Simulation summary

Crystal, Space group, lab value, Method, Remark, Result
RbCe2Br8, P-1, -, r2SCAN+U, -, heat of formation -1.97 eV per atom
tetragonal NiPt2, I4/mmm, -, r2SCAN meta-GGA, "metallic, and in good metals electrons carry most of the heat", Pugh ratio (K/G) 2.53; P-wave velocity V_P 4.59 km/s; transverse elastic wave velocity v_t 2.33 km/s; mean sound speed 2.62 km/s; θ_Debye 324 K; κ_min 0.89 W/m·K
orthorhombic ClH4Rb5, Immm, -, r2SCAN+rVV10, -, calculated E_g^dir 3.58 eV
orthorhombic AlPt2Sr2, Immm, -, r2SCAN meta-GGA, -, ratio of absorption cross-section to particle volume for a small sphere suspended in water at wavelengths of 400 to 700 nm 27 μm²/μm³; ratio of absorption cross-section to particle volume for a small sphere suspended in water at wavelengths of 700 to 1350 nm 7.1 μm²/μm³
layered perovskite Ca3O7Ti2, -, "band gap 3.94 eV (single crystal, 300 K, optical absorption)", r2SCAN meta-GGA, -, "E_g (r2SCAN, no SOC) 2.90 eV"
monoclinic LaLi2PuSe4, P2/m, -, r2SCAN+rVV10 shifted to the HSE06 gap, -, direct absorption onset at α = 10 μm⁻¹ 2.38 eV; α_dir(589 nm) 0.00 per μm; ideal solar cell efficiency for a 0.5 μm thick absorber with direct absorption only 16.0 %
orthorhombic Au5CuPd, Cmmm, -, r2SCAN meta-GGA, -, Fermi-level density of states g(E_F) in the presence of SOC 0.33 per eV per atom
monoclinic GeMnO2, P21, -, HSE06 hybrid DFT, -, calculated E_g 2.32 eV